formula & symmetry & system & theory & remark & result & measured \\
\hline
HoK$_{3}$O$_{9}$Si$_{3}$ & Pmn2$_{1}$ & - & r²SCAN shifted to the HSE06 gap & 4f levels left out & direct absorption onset at α = 1 μm⁻¹ 6.02 eV; calculated onset energy in excess of the band gap E$_{g}$ 0.53 eV; direct absorption onset at α = 10 μm⁻¹ 8.00 eV; α$_{direct}$ at λ = 589 nm 0.00 per μm; ideal solar cell efficiency for a 0.5 μm thick absorber with direct absorption only 0.0 % & - \\
GaGeSe & R$\bar{3}$m, No. 166 & - & r²SCAN+rVV10 and r²SCAN & - & Froehlich coupling parameter of the electron polaron 0.141; electron polaron binding energy E$_{p}$ 3.9 meV; electron polaron effective mass 0.10 m₀; hole Fröhlich coupling constant 0.273; E$_{bind}$ of the hole polaron 7.6 meV; hole effective mass including the polaron correction 0.21 m₀ & - \\
TlUBr4 & C2/c & - & HSE06 hybrid DFT & - & max abs(m) in U atomic spheres 2.77 Bohr magnetons & - \\
ordered AgInSe$_{0.5}$S$_{1.5}$ & C2, No. 5 & +1.5% biaxial strain in the (001) plane & HSE06 hybrid DFT & without LO-TO splitting & highest Γ-point phonon frequency 317 cm^-1 & - \\
Ti5IrPt4 & P4/mmm & - & r2SCAN meta-GGA & - & ρ × λ (worst axis) 14.8 ×10⁻¹⁶ Ω m² & - \\
Mg$_{2}$Pd$_{6}$B & Fm$\bar{3}$m, No. 225 & - & r2SCAN meta-GGA & - & Pd 4d contribution to N(E$_{F}$) in states per eV per Pd atom 0.13; B 2p contribution to N(E$_{F}$) in states per eV per B atom 0.23 & - \\
alpha-CF$_{4}$ & - & at 0.5 GPa & rev-vdW-DF2 & - & mean atomic volume 11.9 Å³/atom & CF4 (C2/c) at ambient pressure: volume = 13.32 Å³/atom (diffraction) \\
non-crystalline Si$_{20.3}$Zn$_{12.5}$P$_{4.1}$O$_{63.2}$ & - & - & r²SCAN with HSE06's shift & a learned potential made the glass & calculated Tauc gap 5.076 eV; n(633 nm) 1.565 & - \\
GdSH & P4/nmm, No. 129 & at 2 GPa & DFT (PBEsol) & - & magnetic moment per atom 2.34 μB/atom & - \\
β-TiBr$_{3}$ & P6$_{3}$/mcm, No. 193 & at 2 GPa & r²SCAN+D3(BJ) & doubtful: the k-mesh, or the interpolation on it, may be too coarse & average DOS within approximately ±0.2 eV of the Fermi level 0.673 states/eV per atom; spin polarisation near the Fermi level 57.67 %; largest on-site spin moment 0.143 Bohr magnetons & - \\
non-crystalline SiN:H (50 at.% Si, 34 at.% N and 16 at.% H, density 2.310 g/cm³) & - & - & r²SCAN+rVV10 & a learned potential made the glass; this method failed its lab check; its conductivities tend to be low & Allen-Feldman thermal conductivity at 100 K 0.363 W/(m K); Allen-Feldman thermal conductivity at 150 K 0.528 W/(m K); Allen-Feldman thermal conductivity at 200 K 0.641 W/(m K); Allen-Feldman thermal conductivity at 250 K 0.720 W/(m K); Allen-Feldman thermal conductivity at 400 K 0.849 W/(m K); Allen-Feldman thermal conductivity at 500 K 0.891 W/(m K) & - \\
LaYRu4P4 & P4/mmm & 99Ru Mössbauer spectrum & r2SCAN meta-GGA & - & Ru isomer shift relative to Ru metal -0.42 mm/s; nuclear quadrupole coupling constant of ruthenium 0.13 mm/s; V$_{zz}$(Ru) 1.74 ×10²¹ V/m²; Ru-site field-gradient asymmetry parameter 0.63 & - \\
Ag$_{2}$CdGeSe$_{2}$S$_{2}$ & P1, No. 1 & - & HSE06 hybrid DFT & - & ρ 5.181 g/cm3; average nearest-neighbor distance 2.391 Å; lattice parameter along the a axis 5.951 Å; unit-cell parameter b 5.950 Å; unit-cell edge length c 6.993 Å; mean bond length between the Ag site and its 4 nearest neighbours 2.631 Å & - \\
Mg$_{5}$Tl$_{2}$ & Ibam, No. 72 & - & Eliashberg theory (on r²SCAN's linear response, with PBEsol's spin-orbit correction) & - & r2SCAN λ⟨ω²⟩ with spin-orbit correction where applied 106 meV²; α²F-weighted log-average phonon energy from r2SCAN, including any correction for SOC 9.8 meV & - \\
Ti$_{8}$FeAu$_{3}$ & P4/mmm, No. 123 & - & r2SCAN meta-GGA & - & mean atomic volume 16.2 Å³/atom & - \\
Rb$_{3}$(B$_{12}$H$_{12}$)Cl & R$\bar{3}$m, No. 166 & - & r2SCAN meta-GGA & - & Pugh's ratio B/G 1.52; speed of sound (longitudinal) 3.91 km s⁻¹; speed of sound (transverse waves) 2.32 km s⁻¹; mean sound speed 2.56 km s⁻¹; T$_{D}$ 335 K; lower limit of lattice thermal conductivity 0.91 W/(m K) & - \\
YAu$_{6}$Al & C2/m, No. 12 & - & r2SCAN meta-GGA & - & formation energy -0.46 eV atom⁻¹ & - \\
Ti$_{2}$V$_{2}$Ga$_{3}$ & Cmmm, No. 65 & - & r2SCAN meta-GGA & - & modulus of the vanadium nuclear quadrupole coupling e²Qq/h 1.74 MHz; V NQR frequency ν$_{NQR}$ (highest line) 0.346 MHz & - \\
ReCl$_{3}$ & R$\bar{3}$m, No. 166 & - & r2SCAN meta-GGA & - & lattice parameter along the a axis 10.265 Å; unit-cell edge length c 21.794 Å & a = 10.27, c = 20.37 Å \\
HoCuSb2 & P4/nmm & - & r2SCAN meta-GGA & - & Drude plasma frequency in the a direction 6.1 eV; plasma energy along the c axis 2.4 eV & - \\
Hg$_{3}$Cd$_{3}$In & I4mm, No. 107 & - & r2SCAN meta-GGA & - & formation energy 0.01 eV atom⁻¹ & - \\
Co$_{2}$SbTe$_{3}$ & Pm, No. 6 & - & r2SCAN meta-GGA & - & elastic tensor component C$_{11}$ 156 GPa; elastic tensor component C$_{12}$ 57.0 GPa; elastic tensor component C$_{13}$ 48.6 GPa; elastic tensor component C$_{22}$ 161 GPa; elastic tensor component C$_{23}$ 31.7 GPa; elastic tensor component C$_{33}$ 191 GPa & - \\
YInGaN$_{3}$ & P2$_{1}$, No. 4 & - & r2SCAN meta-GGA & - & mean atomic volume 14.7 Å³/atom & - \\
MnAuZn & P$\bar{6}$2m, No. 189 & - & r2SCAN meta-GGA & - & B$_{0}$ 110 GPa & - \\